Computed values

Formula & Space group & Case & Method & Remark & Result & experimental value \\
\hline
Os2Al3 & I4/mmm & - & DFT-r2SCAN & - & V/N 13.7 Å^3/atom & - \\
BeMn2Si2O7 & P-421m & - & r²SCAN+U+rVV10 & - & ΔHf -2.70 eV per atom & - \\
zinc blende AlP & - & +2.4% (001) biaxial strain & GFN1-xTB (tight binding) & - & V/N 22.0 Å^3/atom & - \\
BaYCo2O5 & P4mm & - & r²SCAN+U & - & ρ 6.17 g/cm3; E_compound − E_competing phases 21 meV/atom; DOS at the Fermi level 0.09 per eV per atom & - \\
K2NaAlP2 & Ibam & - & G₀W₀@r²SCAN, before the exciton & - & calculated Eg (G0W0, no excitonic correction) 2.77 eV & - \\
K2PdClF3 & Amm2 & - & G₀W₀@HSE06 & - & minimum direct G0W0 band gap (HSE06 starting point) 5.54 eV; difference between the lowest direct and fundamental band gaps (E_dir − Eg) from G₀W₀ on top of HSE06 0.11 eV & - \\
Ru3RhB6 & P-6m2 & - & DFT-r2SCAN & - & V/N 9.4 Å^3/atom & - \\
zinc blende ZnS & F-43m & - & DFT-PBEsol & - & compression modulus 80 GPa & bulk modulus 77 GPa (zincblende) \\
Cs3Bi & Fm-3m & - & DFT-PBEsol & - & me* 0.12 m₀ & - \\
CaCdCl4 & - & ultrathin sheet & r²SCAN+D3(BJ) & - & calculated energy band gap 4.85 eV & - \\
monoclinic wolframite-type CuWO4 & - & - & DFT-r2SCAN & - & largest local moment 0.68 Bohr magnetons; μ_0M_s 0.00 T; lowest energy among non-FM spin configurations, referenced to FM -12 meV per magnetic atom & CuWO4 (P-1): ordered moment 0.67 μB (for Cu) \\
Mn2SiO4 & I-4 & - & DFT-r2SCAN & - & ρ 3.65 g/cm3; cohesive energy (E_coh) 5.57 eV per atom & Mn2SiO4 (tephroite, Pnma): density 4.154 g/cm³ (298 K) \\
NiMo2O6 & P42/mnm & - & r²SCAN+U & - & largest local moment 1.67 Bohr magnetons & - \\
NaLuHf2O6 & Pmn21 & - & r²SCAN+rVV10 & - & ρ 8.86 g/cm3; E_compound − E_competing phases 20 meV/atom; cohesive energy (E_coh) 7.19 eV per atom & - \\
Na2SnF6 & P42/mnm & - & r²SCAN+rVV10 & - & calculated energy band gap 6.19 eV & - \\
AgIO3 & P212121 & - & DFT-PBEsol & - & ρ 6.21 g/cm3 & AgIO3 (orthorhombic, Pca21): density 5.89 g/cm³ \\
NaSr2TaS6 & Fm-3m & - & DFT (LDA) & doubtful: it includes the strain energy of another functional's geometry & ΔHf -1.19 eV per atom & - \\
LiTh2Te3 & R-3m & - & r²SCAN+rVV10 & - & ρ 7.82 g/cm3; cohesive energy (E_coh) 4.91 eV per atom; DOS at the Fermi level 0.384 per eV per atom & - \\
Ti2InC MAX phase & - & - & DFT-r2SCAN & - & ΔHf -0.83 eV per atom & - \\
Au2S & Pn-3m & - & PW91 & - & V/N 25.6 Å^3/atom & volume 21.09 Å³/atom (diffraction) \\
SrPdSi3 & I4mm & - & r²SCAN with the coupling to phonons & - & r2SCAN Sommerfeld coefficient 5.77 mJ/(mol K²) & - \\
cubic ScN & - & (001) surface, d_slab = 13.5 Å & LDA (VWN) & doubtful: it includes the strain energy of another functional's geometry & surface energy per unit area 1.53 J m-2 & - \\
CaTl3 & Pm-3m & - & DFT-r2SCAN & - & ρ 9.68 g/cm3; E_compound − E_competing phases -10 meV/atom; cohesive energy (E_coh) 2.37 eV per atom; DOS at the Fermi level 0.50 per eV per atom & - \\
wurtzite CdSe & - & -3% (0001) biaxial strain & r²SCAN+rVV10 & - & directional harmonic mean hole mass ⟨1/mh*⟩⁻¹ 0.255 m₀ & unstrained CdSe (P63mc): hole mass 0.6 m_e (density-of-states) \\
MnCrO3(OH) & P21 & - & r²SCAN+rVV10 & - & ρ 4.94 g/cm3; E_compound − E_competing phases 26 meV/atom; cohesive energy (E_coh) 4.99 eV per atom & - \\
zinc blende GaAs & - & -1.5% (111) biaxial strain & DFT-PBEsol & - & Poisson's ratio from the Hill-averaged bulk and shear moduli 0.262; longitudinal wave velocity of the polycrystalline aggregate 5.013 km s⁻¹; polycrystalline shear wave velocity 2.845 km s⁻¹; Debye temperature from elastic constants 335.2 K & unstrained GaAs (F-43m): Poisson's ratio 0.24, longitudinal speed of sound 5150 m/s, transverse speed of sound 3.35 km/s (single crystal, 300 K, piezoelectrically active shear mode), Debye temperature 350 K \\
Rb2Sr2W3O12 & C2 & - & DFT-r2SCAN & - & ρ 4.15 g/cm3; E_compound − E_competing phases 94 meV/atom; cohesive energy (E_coh) 5.92 eV per atom & - \\
Na4Te3 & R-3m & - & r²SCAN+rVV10 with independent particles and HSE06's gap, where absorption reaches 1 per μm & by direct transitions alone, 0.53 eV above the indirect gap & photon energy at which the absorption coefficient reaches 1 μm⁻¹ 1.94 eV & - \\
Pd3P2S8 & P-3m1 & - & DFT-r2SCAN & without LO-TO splitting & highest phonon wavenumber at q = 0 (without LO–TO splitting) 722 cm⁻¹ & highest zone-centre phonon 720 cm⁻¹ (Raman) \\
MnI2·2H2O & Immm & - & r²SCAN+rVV10 & - & magnetization M 0.00 μB per atom & - \\
h-BN & - & - & DFT-PBEsol & - & calculated Eg^dir 3.478 eV & BN (hexagonal (h-BN), P63/mmc): smallest direct gap 6.4 eV (film, 300 K, photocurrent spectroscopy) \\
BaPuO3 & Pm-3m & - & DFT-r2SCAN & - & ρ 8.41 g/cm3; E_compound − E_competing phases 46 meV/atom; cohesive energy (E_coh) 6.05 eV per atom & density 8.52 g/cm³ (cubic) \\